Computed values

* LiOsF₆ (R3̄, no. 148), at T = 300 K: r2SCAN meta-GGA ω at 50% κph accumulation (100 nm grains) 44 cm⁻¹, ω at 90% κph accumulation (100 nm grains) 230 cm⁻¹
* CsCrUO₆ (P2₁/c, no. 14): r2SCAN+U electron effective mass along [010] 20 m0
* Ag₆Zn (R3̄m, no. 166): r2SCAN meta-GGA product of resistivity and electron mean free path along the least favourable axis 9.76 ×10⁻¹⁶ Ω m²
* AgCdInSe3 (Cm): HSE06 hybrid DFT theoretical minimum direct band gap 0.74 eV, theoretical energy gap including spin-orbit interaction 0.71 eV
* YHF (P4/nmm, no. 129), spin-orbit: if heavy: r2SCAN meta-GGA electron-phonon resistivity at 300 K along the direction of highest conductivity 19.81 μΩ cm, electrical resistivity anisotropy ratio (max/min) 79.72, phonon contribution to the resistivity at 77 K from Ziman's formula with the r2SCAN functional and any spin-orbit coupling (SOC) correction 4.01 μΩ cm, phonon-limited TCR at 300 K (r2SCAN, including any SOC correction) 0.397 % per K, electron Drude lifetime τD at T = 300 K from r2SCAN, with spin–orbit correction if any 11.8 fs, plasma frequency (r2SCAN, with any SOC correction) 3.74 eV
* Ba₂Rh₃ (P3̄m1, no. 164): r2SCAN with spin–orbit coupling spin magnetization μ₀M 0.11 T
* Na₅MnS₄ (Pmmn, no. 59): r2SCAN meta-GGA avg. Bader vol. (Na) 10.6 Å3, avg. Bader vol. (Mn) 13.3 Å3, avg. Bader vol. (S) 43.6 Å3
* pyrochlore calcium pyroantimonate: r2SCAN+rVV10 density ρ 5.27 g/cm3, E_compound − E_competing phases 25 meV/atom, cohesive energy 5.12 eV/atom
* AgGaTe2 (I-42d), at 2 GPa: CAM-B3LYP theoretical energy band gap 3.62 eV; vs measured: AgGaTe2 (I-42d) at ambient pressure: band gap 1.32 eV
* TaZn₈ (I4/mmm, no. 139): r2SCAN meta-GGA density ρ 8.726 g/cm3, ⟨dNN⟩ 2.650 angstrom, unit-cell parameter a 9.961 angstrom, unit-cell parameter c 2.700 angstrom, Zn-site bond length averaged over the 10 nearest neighbours 2.701 angstrom
* LaNi₄Rh (Cmmm, no. 65): r2SCAN meta-GGA modulus of rigidity 63.5 GPa, E 167 GPa, Poisson's ratio 0.32, density ρ 8.99 g/cm3, bulk modulus B 153 GPa, universal elastic anisotropy index 0.23
* BiMnO(AsO4) (P-1), (001) surface, ending in O over As, from the bulk band edges: HSE06 hybrid DFT surface ionization energy 7.37 eV
* Ga₁₆Sn₇TcO₃₂ (010) surface (Cm, no. 8): r2SCAN meta-GGA (remark: perhaps lowered by a distortion) surface formation energy 0.79 J/m2
* TlPbPS4 (Pnma): r2SCAN+rVV10 main component Vzz of the EFG tensor at Tl 5.01 ×10²¹ V/m², ηQ(Tl) 0.53, main component Vzz of the EFG tensor at Pb 17.9 ×10²¹ V/m², ηQ(Pb) 0.45, main component Vzz of the EFG tensor at P 0.44 ×10²¹ V/m², ηQ(P) 0.25
* Na₃Pb₂TcO₆ (C2/m, no. 12): r2SCAN meta-GGA DOS at the Fermi level (SOC included) 0.14 per eV per atom
* Ti₆Nb₅Au (Immm, no. 71): r2SCAN meta-GGA ΔHf -0.04 eV/atom
* BiRhGeO6 (P-31c): r2SCAN meta-GGA bulk-to-shear modulus ratio 1.87, longitudinal speed of sound 5.56 km/s, speed of sound (transverse waves) 3.10 km/s, mean sound speed 3.45 km/s, θ_Debye 448 K, minimum lattice thermal conductivity κ_min 1.2 W m⁻¹ K⁻¹
* HHgOF (Pnma, no. 62): HSE06 hybrid DFT theoretical minimum direct energy gap 1.929 eV
* Ca3Fe3N5 (P-1), (100) surface, ending in N over Ca: r2SCAN meta-GGA occupied surface-state energy relative to the VBM 0.17 eV, scalar surface stress ½ Tr f (positive if tensile) 1.7 N/m
* KFeBP2O8(OH) (P21/c): r2SCAN+U max. atomic-sphere spin moment ms 4.05 μB, mean spin splitting ⟨ΔEs⟩ of the filled bands (topmost 1 eV) 0.013 eV, average spin splitting in the lowest 1 eV of unoccupied states 0.001 eV, energy by which the best altermagnetic configuration is favored over the best non-altermagnetic one 0.3 meV per magnetic atom
* EuZn₂GaSi (I4mm, no. 107): GGA-PBEsol lowest zone-center optical phonon frequency (negative if imaginary) 77.93 cm⁻¹
* Mg₂AuInSe₄ (I4̄2m, no. 121): r2SCAN meta-GGA (remark: signs depend on the cell's orientation) SHG tensor component d14 -4.52 pm/V
* Ga7AlSe6S2 (P3m1): HSE06+D3(BJ) theoretical widest gap in the density of states around EF 1.658 eV, theoretical energy separation between the highest filled and lowest empty states 1.658 eV
* Ta₂AuC (P6₃/mmc, no. 194): GGA-PBEsol bulk modulus B 239 GPa